Calculated properties

AuGaTe2 [Ibam] | r2SCAN+rVV10 | optical reflectivity R at 450 nm: 41 % | optical reflectivity R at 550 nm: 38 % | optical reflectivity R at 633 nm: 37 % | optical reflectivity R at 650 nm: 37 %
triclinic C₁₂H₁₂Br₆N₆Re [P1̄] | r2SCAN+rVV10 | energy above the convex hull: 248 meV/atom | E_coh: 4.59 eV per atom | crystal density: 3.06 g/cc | formation enthalpy with spin-orbit coupling: -0.097 eV per atom
triclinic MnAg₃Au₆ [P1̄] | r²SCAN | electronic density of states at the Fermi level N(EF): 0.28 per eV per atom
trigonal Tl₂AgAlCl₆ [P3̄m1] | r2SCAN+rVV10 | closest Al–Cl contact distance: 2.34 Å | closest Ag–Cl contact distance: 2.71 Å | closest Tl–Cl contact distance: 3.25 Å
chalcopyrite ZnSnP2 [I-42d] | rMS-RPBEl | cell volume per atom: 23.0 Å³ per atom
TiN (100) (Fm3̄m)/Li₂Se (111) (Fm3̄m) stack | r2SCAN+rVV10 with HSE06 band edges (remark: this method failed a lab check: a barrier's change between two metals on one substrate) | electron injection barrier: 1.25 eV | hole injection barrier: 2.43 eV
cubic La₄AgTe₃ [Pm3̄m] | r²SCAN | formation energy from the elements: -1.39 eV per atom
triclinic ZrTi₂O₆ [P1] | r²SCAN | elastic constant C24: 3.9 GPa | elastic constant C25: 34.0 GPa | elastic constant C26: -3.1 GPa | elastic constant C34: -0.3 GPa | elastic constant C35: 13.2 GPa | elastic constant C36: -4.8 GPa
Sc4Ru3In [P4/mmm] | PBEsol (remark: without LO-TO splitting) | highest phonon wavenumber at q = 0 (without LO–TO splitting): 299 cm^-1
monoclinic Na₃GaV₂O₄ [C2/m] | r²SCAN | shear modulus G: 45 GPa | Young's modulus E: 115 GPa
orthorhombic CoTaSe₄ [Pmn2₁] | r2SCAN+rVV10 | orbital-resolved DOS at EF for Co 3d (eV⁻¹ per Co atom): 0.042 | orbital-resolved DOS at EF for Ta 5d (eV⁻¹ per Ta atom): 0.25 | orbital-resolved DOS at EF for Se 4p (eV⁻¹ per Se atom): 0.10
SnGeO4 [I41md] | r²SCAN (remark: signs depend on the cell's orientation) | piezoelectric tensor component e15: 0.13 C/m2 | piezoelectric tensor component e31: 0.10 C/m2 | piezoelectric tensor component e33: -0.10 C/m2
monoclinic GaC₄N₂H₄Cl₃ [C2/c] | r2SCAN+rVV10 | elastic constant C11: 26.9 GPa | elastic constant C12: 9.0 GPa | elastic constant C13: 21.7 GPa | elastic constant C22: 19.0 GPa | elastic constant C23: 6.3 GPa | elastic constant C33: 46.1 GPa
cubic IrV₂O₇ [Pa3̄] | r2SCAN+rVV10 | maximum on-site magnetic moment: 0.43 μ_B | magnetization: 0.07 T | absolute value of the spin polarization at EF: 99 % | FM stabilisation energy against the most favourable competing order: 10 meV per magnetic atom
monoclinic ordered LaGa₁.₅Al₁.₅ [Pm] | r²SCAN | CIE L*: 83 | colour parameter a*: 1 | CIE b*: 3 | chroma (C*ab): 3
triclinic KPdHCl₆ [P1̄] | r²SCAN | r2SCAN band gap without spin-orbit coupling: 1.19 eV
rhombohedral La₃Rh₈Pd [R3̄m] | r²SCAN | formation energy from the elements: -0.57 eV per atom
tetragonal CoNi [I4₁/amd] | r2SCAN+SOC | spin part of the magnetisation: 1.40 T; vs experiment: CoNi (alloy, Fm-3m): saturation moment per atom 1.235 μB (magnetic induction)
InGaP₂ (112) (P4̄m2) [zincblende (110)]/SrTe (100) (Fm3̄m) interface | r2SCAN+rVV10 with HSE06 band edges | Ev(InGaP₂) - Ev(SrTe): -0.01 eV | Ec(InGaP₂) - Ec(SrTe): -0.42 eV
monoclinic Ti₂O(PO₄)₂·H₂O [P2₁] | r²SCAN | average electron effective mass: 17.00 m₀
tetragonal AgAlGeS₄ [I4̄], holes in the valence band | r2SCAN+SOC | maximum S²σ/τ at 300 K: 18 ×10¹⁰ W/(m K² s) | maximum S²σ/τ at 600 K: 32 ×10¹⁰ W/(m K² s) | maximum S²σ/τ at 900 K: 34 ×10¹⁰ W/(m K² s)
tetragonal Mn₂FePtPd₂ [P4mm], +1.5% uniaxial strain along [110] | LDA (VWN) (remark: not the ground state) | DOS near EF (about ±0.2 eV): 0.687 states/eV per atom | degree of spin polarisation around EF: -56.09 % | largest single-site spin moment (m_max): 3.865 μ_B
monoclinic YSc₃Ni₂ [C2/m] | r²SCAN | Bader volume averaged over Y sites: 17.5 Å3 | Bader volume averaged over Sc sites: 15.3 Å3 | Bader volume averaged over Ni sites: 28.1 Å3
trigonal Sr₂Zn₂O₂TeS [P3m1], electrons as charge carriers | HSE06+SOC | S (600 K, doping 1e+18 cm⁻³): -440 μV/K | S (600 K, doping 1e+19 cm⁻³): -249 μV/K | S (600 K, doping 1e+20 cm⁻³): -91 μV/K
monoclinic Ga₂Se₃ | revTPSS | cell volume per atom: 25.1 Å³ per atom; vs experiment: volume 24.56 Å³/atom (diffraction)
Nb4GaGe [P4/mcc] | r²SCAN | formation energy from the elements: -0.39 eV per atom
tetragonal Ta₂NbSb [P4₂/mmc] | r²SCAN | elastic constant C11: 375 GPa | elastic constant C12: 102 GPa | elastic constant C13: 108 GPa | elastic constant C33: 354 GPa | elastic constant C44: 70.2 GPa | elastic constant C66: 72.8 GPa
monoclinic La₂Zn₂Ga [C2/m] | r²SCAN | Drude plasma energy ħΩ_p: 2.28 eV | Fermi-surface rms average of vF: 2.57 ×10⁵ m/s | interconnect figure of merit ρλ: 26.8 ×10⁻¹⁶ Ω m² | ωp,min: 1.90 eV | highest plasma frequency ωp in any direction: 2.53 eV | figure of merit ρλ along the optimal transport axis: 21.0 ×10⁻¹⁶ Ω m²
tetragonal LaIrGe₂Si [I4mm] | r²SCAN | closest Ir–Si contact distance: 2.32 Å | closest Ir–Ge contact distance: 2.47 Å | closest La–Ge contact distance: 3.22 Å
monoclinic ZrO2 [P21/c], Ca on Zr's site next to Sr on Zr's site | PBE0 (remark: the host may rearrange around Ca_Zr–Sr_Zr(-2)) | charge-state transition level (2-/4-) referenced to the VBM: 2.46 eV
half-Heusler MgCuBi, holes in the valence band | r2SCAN+SOC (remark: The undoped crystal's own electrons and holes change the coefficient by 10 μV/K or more up to 10²¹ per cm³ at 300 K, up to 10²¹ at 600 K and up to 10²¹ at 900 K, and the second set's often at heavier doping and lower temperature too. Those values, of which some even have their sign reversed, hang on the overlap, and on giving electrons and holes the same relaxation time. r2SCAN can close a real gap. HSE06 gives these bands no gap) | S (600 K, doping 1e+18 cm⁻³): -7 μV/K | S (600 K, doping 1e+19 cm⁻³): -7 μV/K | S (600 K, doping 1e+20 cm⁻³): -6 μV/K | S (600 K, doping 1e+21 cm⁻³): -1 μV/K
MgLa2SnO6 [R-3], (11-20) surface, 5.7 Å film | optB88-vdW (remark: doubtful: it includes the strain energy of another functional's geometry) | surface formation energy: 1.31 J m-2